Calculated properties

Sc6WO12 (R-3) was studied in Boltzmann equation in r2SCAN, where its mean lattice thermal conductivity at 300 K by the Boltzmann equation in r2SCAN equals 5.99 W/(m K).
A sheet of PbI2 (two layers, parallel, I over Pb) was studied in revPBE+D3, where its binding energy of the two layers equals 0.200 J/m².
Ni₄O₅ (C2/m, monoclinic) was studied in r2SCAN+U, where its theoretical band gap equals 0.00 eV.
Within HSE06, Li3LuI6 (C2) is found to have a theoretical least direct gap of 4.40 eV.
Within r2SCAN, HfTiIr6B (P4/nmm) is found to have a formation energy of -0.84 eV/atom.
Within PBE+D3(BJ), an Al_Pt center in ZrPtSe₄ (P-3m1, trigonal) (substitution level 1/4) (remark: doubtful: the average over energy may be far from the value at the Fermi level itself, and can even change the other way) is found to have a density of states within about 0.4 eV of the Fermi level of 0.283 states/eV per atom.
Ir₃AgZn₂Al₂ (P4/mmm, tetragonal) was studied in r2SCAN, where its formation energy equals -0.61 eV/atom.
Mo₂BC (Cmcm, orthorhombic) (non-spin-polarized) was studied in r2SCAN, where its theoretical band gap equals 0.00 eV. As measured, Mo2BC (Cmcm) has a band gap of 0 eV (a metal, no gap).
Within r2SCAN, LiReN₂ (P6₃/mmc, hexagonal) is found to have a formation energy of -0.67 eV/atom.
Ti₃NbN₄ (Pm-3m, cubic) was studied in r2SCAN, where its lowest optical phonon at the zone centre (negative if imaginary) equals 194.9 cm⁻¹.
Cs2NaP7 (P1) was studied in r2SCAN, where its formation energy equals -0.49 eV/atom.
Rb3KPd2O4 (C2) was studied in r2SCAN, where its formation energy equals -1.13 eV/atom.
Ca₆La₆O₃(BO₃)₈ (P-62m, hexagonal) was studied in r2SCAN, where its volume equals 12.3 Å³/atom.
A sheet of stibnite (Sb₂S₃) (3-layer-thick film) was studied in HSE06@PBE, where its theoretical band gap equals 1.88 eV. In the lab, bulk Sb2S3 (Pnma) shows a band gap of 1.78 eV (298 K, direct).
D022 TaNi3 (I4/mmm) was studied in r2SCAN, where its formation energy equals -0.34 eV/atom.
NaAu2 (Fd-3m) was studied in PBE, where its volume equals 20.8 Å³/atom. Measurements on it find a volume of 20.16 Å³/atom (diffraction).
SbAsF₆ (Fdd2, orthorhombic) was studied in PBEsol, where its volume equals 16.8 Å³/atom.
Within r2SCAN, of the electrons alone, KHg₂ScTe₄ (C2/m, monoclinic) is found to have a refractive index of 2.977 and a birefringence of 1.017.
Within PET-OMat, quasi-harmonic to first order, on a structure that the potential relaxed and DFT didn't, Sm₂AlGe₂ (Immm, orthorhombic) is found to have a mean linear thermal expansion at 300 K by a learned potential of 16.0 10⁻⁶/K, a thermal expansion along a at 300 K by a learned potential of 16.5 10⁻⁶/K, a thermal expansion along b at 300 K by a learned potential of 25.1 10⁻⁶/K and a thermal expansion along c at 300 K by a learned potential of 6.3 10⁻⁶/K.
NaLi2Cu3Te3 (Imm2) was studied in HSE06, where its theoretical band gap equals 1.82 eV.
Within HSE06, HfSiTe₄ (C2/m, monoclinic) is found to have a theoretical least direct gap of 0.82 eV.
Within PBEsol, NiAs-type VP is found to have a lattice constant a of 3.084 Å, a lattice constant c of 6.252 Å, a density of 5.284 g/cm³ and a mean distance to the nearest neighbour of 2.369 Å. As measured, VP (P63/mmc) has a = 3.178, c = 6.222 Å (anti-NiAs type, 298 K) and a density of 5 g/cm³ (X-ray).
Within r2SCAN, NaFeO₂ (Fd-3m, cubic) is found to have a largest atomic moment of 3.41 μB, a magnetisation of 0.00 T and a lead of parallel spins over the best other order of -598.6 meV per magnetic atom. Measurements on NaFeO2 (R-3m) find a saturation moment per atom of 1.25 μB (in a saturating field, pulsed-field magnetization to 25 T). Measurements on NaFeO2 (β, Pna21) find an ordered moment of 4.2 μB (for Fe, 290 K).
Ca₂ZnP₂ (Pmmn, orthorhombic) was studied in HSE06, where its theoretical least direct gap equals 1.18 eV.
Within vdW-DF-cx, HfPtSi (F-43m) (remark: without LO-TO splitting) is found to have a highest zone-center phonon of 274 cm-1.
stannite Cu₂ZnSiTe₄ was studied in HSE06, where its formation energy equals -0.31 eV/atom.
ZrNbNi₆ (P-6m2, hexagonal) was studied in r2SCAN, where its density equals 8.98 g/cm³, its cohesive energy equals 5.35 eV/atom and its states at Fermi level equals 0.545 per eV per atom.
ScMgNi₂Al₄ (Amm2, orthorhombic) was studied in r2SCAN, where its shear modulus equals 66 GPa and its Young's modulus equals 164 GPa.
KHBPO₅ (Cc, monoclinic) was studied in r2SCAN, where its density equals 2.53 g/cm³, its energy above competing phases equals 12 meV/atom and its cohesive energy equals 5.26 eV/atom.
Sb dissolved in Cu at 320°C under −1.5 GPa was studied in VASP (PBE) (remark: positive pressure is hydrostatic tension), where its exchange barrier equals 0.447 eV, its solute's relaxation volume equals 12.3 Å³, its attempt frequency equals 3.14 THz and its log10 of the solute's D in cm²/s equals -14.62.
LaAl₂Sb₂ (P-3m1, trigonal) was studied in PBEsol, where its resistivity times mean free path, ρλ (along c) equals 21.88 10⁻¹⁶ Ω m².
Within DD-r2SCANH with spin-orbit coupling, Ta2O3Cl4 (Pnma) is found to have an excess of the least direct gap over the band gap by DD-r2SCANH of 0.06 eV.